Computed values

Calculations on rhombohedral BiSnTe3 (R-3) with r2SCAN+rVV10 yield a net magnetic moment of 0.0 μB per atom.
Calculations on hexagonal CsTi2W7Si18N36 (P-6m2) with r²SCAN (remark: the magnetic order is undecided) yield a net magnetic moment of 0.0 μB per atom.
With r²SCAN, we obtain for rhombohedral Lu2NiB3C3Bi (R3) a net magnetic moment of 0.0 μB per atom.
With r2SCAN+SOC, we obtain for orthorhombic Fe2GaB2 (Cmmm) a net magnetic moment of 0.6 μB per atom.
Calculations on trigonal ErY3Cu4Ge4 (P3m1) with r2SCAN+rVV10 (remark: 4f moments left out) yield a net magnetic moment of 0.0 μB per atom.
Calculations on AuIrO4 (P21/c) with r2SCAN+rVV10 yield a net magnetic moment of 0.0 μB per atom.
Calculations on Rb3Ti2Br9 (Cmc21) with r2SCAN+U+rVV10 yield a net magnetic moment of 0.1 μB per atom.
In the lab, Co2Sn (P63/mmc) shows a saturation moment per atom of 0.2667 μB (polycrystal, 10 K, magnetometry). Calculations on hexagonal Co2Sn (P63/mmc) with LDA yield a net magnetic moment of 0.4 μB per atom.
With HSE06, we obtain for MnCo (Pm-3m) (+3.6% biaxial strain in the (110) plane, other dimensions held) a net magnetic moment of 2.9 μB per atom.
With r²SCAN, we obtain for Ti11Fe25Ge12 (P4/mmm) (remark: the magnetic order is undecided) a net magnetic moment of 0.1 μB per atom.
Calculations on tetragonal Ti5Mn4Al (P4/mmm) with r²SCAN yield a net magnetic moment of 0.2 μB per atom.
Calculations on orthorhombic CrCoSi (Pnma) with r²SCAN yield a net magnetic moment of 0.0 μB per atom.
With r2SCAN+U, we obtain for monoclinic Ag2CuFeF7 (C2/c) a net magnetic moment of 0.0 μB per atom.
With r2SCAN+rVV10, we obtain for enargite-type Cu3SbS4 a net magnetic moment of 0.0 μB per atom.
With r²SCAN, we obtain for K5V10O27F (Pm) a net magnetic moment of 0.0 μB per atom.
With HSE06, we obtain for the (110) surface of Pt4Ni (I4/m) (4.3 Å film) a net magnetic moment of 0.7 μB per atom.
Calculations on triclinic Lu4Zr3O12 (P-1) with r2SCAN+rVV10 yield a net magnetic moment of 0.0 μB per atom.
Calculations on orthorhombic Ce3Pd4Si4 (Immm) with r²SCAN yield a net magnetic moment of 0.0 μB per atom.
With r²SCAN, we obtain for monoclinic Tl2Cr3Se6 (C2/m) a net magnetic moment of 0.8 μB per atom.
Calculations on Sr2MnSn2O8 (C2/m) with r2SCAN+U yield a net magnetic moment of 0.0 μB per atom.
With r2SCAN+U, we obtain for perovskite FeTiO3 (Pnma) a net magnetic moment of 0.0 μB per atom.
Calculations on tetragonal CuIn5Te8 (P-42m) with r2SCAN+rVV10 yield a net magnetic moment of 0.0 μB per atom.
With r²SCAN, we obtain for Cd2BeO3 (P21) a net magnetic moment of 0.0 μB per atom.
Calculations on tetragonal Fe4Al5 (I4/mmm) with r²SCAN yield a net magnetic moment of 0.9 μB per atom.